crystal  space group  system  measured  theory  calculated VBM–CBM gap [eV]
LaRhSeO6  P312  -  -  hybrid DFT (HSE06)  3.54
trigonal Mg2H2Se  #164  -  -  hybrid DFT (HSE06)  1.56
Ba2WO3F4  Cc  -  -  GW (G0W0 from r²SCAN)  6.27
zinc-blende cadmium sulfide  #216  under 2 GPa  CdS (sphalerite, F-43m) at ambient pressure: band gap 2.4 eV  hybrid DFT (HSE06)  1.95
rhombohedral Mg2AsI  #166  -  -  hybrid DFT (HSE06)  1.22
triclinic RuSi4P4  #1  -  optical gap 1.9 eV (at an unstated temperature, by diffuse reflectance)  DFT (r2SCAN)  0.86
orthorhombic OsSbP  #31  -  -  hybrid DFT (HSE06)  0.91
WS3  P21/m  -  -  r²SCAN+rVV10  0.00
orthorhombic ordered In0.5Ga0.5Se  #31  -  -  GW (G0W0 from PBE)  1.26
trigonal PtAg2I6  #162  -  -  r²SCAN+D4  0.65
tetragonal SnHgMg  #99  -  -  DFT (r2SCAN)  0.00
monoclinic Pb2Sr3Tl2F12  #12  -  -  DFT (r2SCAN)  4.18